Calculated properties

[r²SCAN] L10 NiPd: total magnetic moment per atom = 0.6 μB/atom
[PBEsol+SOC] L21 TaCo2Al, ε_biax = -1% in the (001) plane (remark: doubtful: the smearing may have much effect on the result): total magnetic moment per atom = 0.5 μB/atom [experiment: unstrained TaCo2Al (Fm-3m): saturation moment per atom 0.375 μB]
[r²SCAN+rVV10] AgFe2SnC2O4F12 in #12: stabilisation energy of the lowest-energy order found (collinear or non-collinear) with respect to the candidate's own magnetic order = 0.7 meV per magnetic atom, energy lowering due to spin noncollinearity with the structure frozen = 0.0 meV per magnetic atom, noncollinear stabilization energy relative to the most stable collinear configuration = 0.0 meV per magnetic atom, noncoplanar stabilization energy relative to the most stable coplanar or collinear spin configuration = 0.0 meV per magnetic atom, magnetization allowing for noncollinear spins = 0.00 T, resultant moment per magnetic site with spin orientations relaxed = 0.00 μB
[r²SCAN] Y2Nb3Ge4 in P21/c: Nb–Ge nearest-neighbor distance = 2.60 Å, Y–Ge nearest-neighbor distance = 2.87 Å
[r²SCAN+U] NaMnMoF6 in #163: sodium electric field gradient (Vzz) = 0.32 ×10²¹ V/m², sodium electric field gradient (EFG) asymmetry parameter = 0.00, magnitude of CQ(Na) = 0.814 MHz, highest pure quadrupole resonance frequency of sodium = 0.407 MHz, manganese electric field gradient (Vzz) = 3.15 ×10²¹ V/m², manganese electric field gradient (EFG) asymmetry parameter = 0.00
[r²SCAN+rVV10] Sn3Bi in #123: E_form = 0.1 eV/atom
[r²SCAN+rVV10] amorphous aluminum lanthanum tantalum oxide (La/(Al+La+Ta) = 0.33, Ta/(Al+La+Ta) = 0.16) (remark: a learned potential made the glass; this method failed its lab check; its conductivities tend to be low): Allen–Feldman (AF) thermal conductivity at T = 300 K = 0.789 W/m·K, thermal diffusivity at 300 K = 0.353 mm²/s
[r²SCAN] Ru2ZnSi2 in P4/mbm: imaginary part of the interband dielectric function at 3 eV = 9.0, imaginary part of the interband dielectric function at 5 eV = 11
[HSE06] β-Si3N4 in P63/m, interstitial Ag: E_ZPL (hole capture, initial charge 0) = 4.51 eV, Franck-Condon shift dFC for capture of a hole by a center of charge 0 = 0.83 eV, mean phonon energy ħω for hole capture at q = 0 = 77 meV, lower bound on the HR factor for hole capture at charge 0 = 10.7, crossing-point barrier for nonradiative multiphonon hole capture by the center in charge state 0 = 4.11 eV, Eem (radiative h⁺ capture, initial charge 0) = 3.69 eV
[r²SCAN with HSE06 band edges] thortveitite (scandium pyrosilicate) in #12, O vacancy, Wyckoff 2c, x = 0, y = 0, z = 0.5, in the chemical potential limit that most favors the defect (remark: further charges may be stable): formation energy E_f of the defect with charge +2 for a Fermi level at the top of the valence band = -6.69 eV, formation energy E_f of the defect with charge 0 for a Fermi level at the top of the valence band = 0.92 eV
[r²SCAN] Nd4FeOS6 in #186: iron electric field gradient (Vzz) = 15.1 ×10²¹ V/m², iron electric field gradient (EFG) asymmetry parameter = 0.01, oxygen electric field gradient (Vzz) = 0.96 ×10²¹ V/m², oxygen electric field gradient (EFG) asymmetry parameter = 0.10, magnitude of CQ(O) = 0.596 MHz, highest pure quadrupole resonance frequency of oxygen = 0.178 MHz
[r²SCAN] BeSeO3 in #61: valence-band separation Ev1 − Ev2 = 0.00 eV
[r²SCAN shifted to the HSE06 gap] BaHfH6 in P2/c: long-wavelength index of refraction = 2.19, high-frequency dielectric constant = 4.78, refractive index n (λ = 589 nm) = 2.28, long-wavelength Δn = 0.134, Δn(589 nm) = 0.171, Abbe number Vd = 17
[HSE06] HgOsBr6 in #15: calculated min. direct gap = 1.85 eV
[r²SCAN + SOC] K2NaNbO4 in I-4: SOC-induced valence-band spin splitting = 7 meV, conduction-band spin splitting = 0.00 meV
[the Bethe-Salpeter equation (on r²SCAN's bands)] fluorite thorium(IV) oxide, gap: HSE06: lowest singlet exciton binding energy from the Bethe–Salpeter equation = 0.633 eV, splitting between the lowest singlet and the lowest bright exciton = 184 meV, energy of the first non-dark singlet exciton relative to the lowest singlet = 184 meV, total oscillator strength f_tot of the first bright exciton = 1.34 per nm³, oscillator strength of the first bright exciton along its strongest polarization direction = 1.3 per nm³, singlet–triplet exchange splitting of the lowest exciton = 235.0 meV
[r²SCAN] TiV4Fe5 in #123: E_form = -0.1 eV/atom
[HSE06] Ge3Te4 in #12: calculated Eg^SOC = 0.00 eV
[r²SCAN+D4] C15 LaIr2: unit-cell edge length a = 7.678 Å [experiment: a = 7.686 Å (diffraction)]
[r²SCAN] MgCu4Sn(100) in #216, top layer half a layer of Mg, then 2 Cu: work function Φ = 3.8 eV
[MACE-MPA-0 (machine-learned potential)] Ti3WRu3Co in #99: lowest q = 0 optical phonon frequency ν_opt (minus sign if imaginary) = 67.54 cm^-1
[r²SCAN] CoNi2Cu in #166: shear modulus = 89.4 GPa, elastic modulus = 234 GPa, Poisson ratio = 0.31, density ρ = 9.24 g/cm3, B = 205 GPa, A^U = 1.5
[PBE+D3] body-centered cubic elemental lithium (remark: from a calculation that gave no moduli): elastic constant C11 = 16.2 GPa, elastic constant C12 = 15.3 GPa, elastic constant C13 = 15.3 GPa, elastic constant C33 = 16.2 GPa, elastic constant C44 = 11.7 GPa, elastic constant C66 = 11.7 GPa [experiment: C11 13.42 GPa (bcc, single crystal, 298 K, adiabatic), C12 11.44 GPa (bcc, single crystal, 298 K), C44 8.8 GPa (298 K, EBSD-coupled nanoindentation)]
[r²SCAN] silver indium ditelluride in #122, Au replacing Ag, on 1 of 8 sublattice sites: substitution energy = 0.3 eV